Simulation summary

According to r2SCAN, VSiP (No. 129) has a volume per atom of 13.2 Å^3/atom.
Measurements on unstrained HfSiO4 (amorphous) find a band gap of 6.0 eV. At the TASK level, hafnon (hafnium silicate) (+2% biaxial strain parallel to (110)) shows a calculated VBM–CBM gap of 6.72 eV.
According to r²SCAN+U+rVV10, CrBaKCl6 (No. 163) has a volume per atom of 29.1 Å^3/atom.
At the r2SCAN level, Tl2PtC4N4 (No. 14) shows a band gap pressure coefficient of -236 meV/GPa, a calculated volume deformation potential of the band gap a_V of 4.24 eV, a calculated dE_g^dir/d ln V of 3.65 eV and a bulk modulus under hydrostatic loading of 17.9 GPa.
When CoHf (Pm-3m) is measured, the formation enthalpy is -85.7 kJ/mol (by direct synthesis calorimetry). According to LAK, CsCl-type CoHf has an E_form of -0.37 eV atom⁻¹.
According to r²SCAN+U shifted to the HSE06 gap, nickel tungstate (No. 14) has a long-wavelength refractive index of 2.45, a high-frequency dielectric constant ε_∞ of 6.01, a refractive index at 589 nm of 2.64, a long-wavelength refractive-index anisotropy of 0.214, an optical anisotropy Δn (589 nm) of 0.240 and an energy at which direct absorption first reaches 1 per micrometre of 2.45 eV.
At the r2SCAN level, AlGa7P8 (No. 216) shows a maximum longitudinal piezoelectric stress coefficient of 0.14 C m⁻², a maximum longitudinal piezoelectric strain coefficient of 1.0 pC/N, a maximum piezoelectric strain constant in shear of 1.7 pC/N, an absolute value of the hydrostatic piezoelectric charge coefficient of 0.0 pC/N, a maximum longitudinal piezoelectric voltage coefficient of 10.0 mV m/N and a maximum piezoelectric coupling k² for the thickness mode of 0.1 %.
At the r2SCAN level, the oxygen 1s core state in Sr2Ge3O8 (No. 12) (reference: IrO2, in space group 136) shows an electron binding energy with the valence band edge E_v taken as zero of 528.38 eV, a ΔBE of -1.62 eV, an initial-state shift of -3.51 eV and a core-hole screening contribution to the binding energy shift of 1.89 eV.
At the r²SCAN+rVV10 level, TaCr2Se6 (No. 12) shows an ω_p of 1.96 eV, an rms band velocity at the Fermi level of 3.12 ×10⁵ m/s, a ρλ of 43.3 ×10⁻¹⁶ Ω m², a minimum plasma frequency of 1.13 eV, a ħω_p (max) of 2.52 eV and a product of resistivity and electron mean free path along the most favourable axis of 26.5 ×10⁻¹⁶ Ω m².
At the r²SCAN+rVV10 level, yttrium(III) telluride (No. 12) shows a Pugh's ratio B/G of 1.52, a longitudinal wave velocity of 3.58 km s⁻¹, a shear-wave speed c_s of 2.12 km s⁻¹, a mean sound velocity v_m of 2.35 km s⁻¹, a Θ_D of 215 K and a lower limit of lattice thermal conductivity of 0.41 W/(m K).
According to r²SCAN+rVV10, CBTSe (No. 40) has a shear modulus μ of 23 GPa and an elastic modulus (E) of 58 GPa.
According to r²SCAN with hybrid band edges, amorphous Sc0.6Ti0.4O1.7 on 4H-SiC (remark: a learned potential made the glass; this method failed a lab check: barrier for electrons) has a conduction band offset (barrier for electrons) of -0.253 eV.
According to r²SCAN+rVV10 shifted to the HSE06 gap, C13H12N4O7 (No. 2) has an energy at which direct absorption first reaches 1 per micrometre of 2.92 eV, a calculated absorption threshold measured from the band-gap energy of 0.07 eV, an energy at which direct absorption first reaches 10 per micrometre of 3.21 eV, an α at 589 nm (direct transitions only) of 0.00 per μm and a η_max of an ideal 0.5 μm thick solar cell (direct transitions only) of 5.3 %.
According to r2SCAN, Al3CuPd2La3 (No. 189) has an abs(C_Q) for Pd of 254 MHz, a Pd NQR frequency ν_NQR (highest line) of 76.3 MHz, a main component V_zz of the EFG tensor at Cu of -1.77 ×10²¹ V/m², an EFG asymmetry (Cu) of 0.00, an abs(C_Q) for Cu of 9.40 MHz and a Cu NQR frequency ν_NQR (highest line) of 4.70 MHz.
According to r²SCAN+rVV10 with HSE06 band edges, N at the S position in Sb2AsS2 (No. 12) (most favourable growth environment for this defect, position 4i, (x, y, z) = (0.4, 0, 0.07)) has a formation energy (charge 0, Fermi level at VBM) of 2.26 eV and a formation energy (charge -1, Fermi level at VBM) of 2.26 eV.
At the r²SCAN + SOC level, p-type carriers in elpasolite CLYC (No. 225) shows a Seebeck coefficient S at T = 600 K and doping concentration 1e+18 cm⁻³ of 793 uV/K, a Seebeck coefficient S at T = 600 K and doping concentration 1e+19 cm⁻³ of 595 uV/K, a Seebeck coefficient S at T = 600 K and doping concentration 1e+20 cm⁻³ of 396 uV/K and a Seebeck coefficient S at T = 600 K and doping concentration 1e+21 cm⁻³ of 199 uV/K.
According to r²SCAN+rVV10, a NaF(100) [Fm-3m]/PbTiO3(100) [Pm-3m] junction has a work of separation of 0.650 J m⁻², a d_min (film–substrate) of 2.12 Å and an interface dipole of -1.16 eV.
At the r²SCAN+rVV10 level, GaSr4Sb4 (No. 137) shows a density of states at the Fermi level with spin-orbit coupling of 0.42 per eV per atom.
According to r²SCAN+rVV10, CsK2Ag2Cl7 (I4/mmm) has a spectral extent of optical hyperbolicity of 0.32 eV and an average interband contribution to Im(ε) in the 800–2500 nm range of 6.8.
According to r²SCAN+U, CrNiMg14O16 (No. 123) has a main component V_zz of the EFG tensor at Ni of -12.7 ×10²¹ V/m², an EFG asymmetry (Ni) of 0.00, an abs(C_Q) for Ni of 49.7 MHz, a Ni NQR frequency ν_NQR (highest line) of 24.8 MHz, a main component V_zz of the EFG tensor at Cr of -8.24 ×10²¹ V/m² and an EFG asymmetry (Cr) of 0.00.
According to r2SCAN, Zr substituting for Y in hcp Y (P63/mmc) (1 in 36) has an electronic density of states near the Fermi level (within about 0.4 eV) of 1.596 states/eV per atom.
At the r²SCAN+rVV10 level, C9H12N2O5 (No. 5) shows an energy above hull (E_hull) of 212 meV per atom, an E_coh of 4.75 eV atom⁻¹ and a calculated density of 1.59 g/cm3.
According to r2SCAN, ZnAuPdMg (No. 47) has an unscreened Drude plasma frequency ħω_p of 8.02 eV, a lowest principal unscreened plasma frequency of 7.52 eV, a LSPR quality factor −ε′/ε″ (λ = 633 nm) of 0.99, an α_s (opaque sample) of 22 %, a luminous transmittance of a 10 nm thick film of 38 % and a spectral extent of optical hyperbolicity of 0.00 eV.
At the r²SCAN+rVV10 level, 1L MoS2 supported on HfSiS shows an unrelaxed work of adhesion of 0.298 J m⁻², a vertical separation d_z at the interface of 3.30 Å, a contact work function of 4.79 eV and a vacuum-level shift ΔE_vac upon sheet adsorption of 0.126 eV.